| crystal | symmetry | case | functional | result | measured |
|---|---|---|---|---|---|
| MgHfSi | P4/nmm | - | a learned potential, quasi-harmonic to first order, at constant pressure, on a structure that the potential relaxed and DFT didn't | constant-pressure heat capacity at 300 K from a machine-learning potential 68.4 J/(mol K) | - |
| cooperite (platinous sulfide) (PtS) | - | at 2.5 GPa | DFT-PBEsol | minimum optical phonon frequency ω_min at the Γ point (imaginary modes negative) 108.2 cm-1; orientation-averaged linear thermal expansion coefficient αL(300 K) 2.750 10⁻⁶/K; linear expansion coefficient α∥c at 300 K 5.314 10⁻⁶/K; mode-averaged Grüneisen parameter at T = 300 K 0.617; Cp at 300 K 42.88 J/(mol K); S at 298.15 K 55.62 J/(mol K) | PtS (P42/mmc) at ambient pressure: heat capacity = 43.4 J/(mol K) (298.15 K); PtS (cooperite, P42/mmc) at ambient pressure: standard entropy = 55.1 J/(mol K) (298.15 K) |
| LaBi | Fm-3m | - | DFT-PBEsol | orientation-averaged linear thermal expansion coefficient αL(300 K) 10.92 10⁻⁶/K; mode-averaged Grüneisen parameter at T = 300 K 1.505; Cp at 300 K 49.76 J/(mol K); S at 298.15 K 94.60 J/(mol K) | - |
| rock-salt NaCl | Fm-3m | - | DFT-PBE | orientation-averaged linear thermal expansion coefficient αL(300 K) 41.15 10⁻⁶/K; mode-averaged Grüneisen parameter at T = 300 K 1.706; Cp at 300 K 51.06 J/(mol K); S at 298.15 K 74.32 J/(mol K) | linear thermal expansion coefficient = 40.5 10⁻⁶/K (288 to 343 K), Grüneisen parameter = 1.55 (at normal volume (V/V0 = 1)), heat capacity = 50.5 J/(mol K) (298.15 K, evaluated compilation), standard entropy = 72.14 J/(mol K) (halite, 298 K) |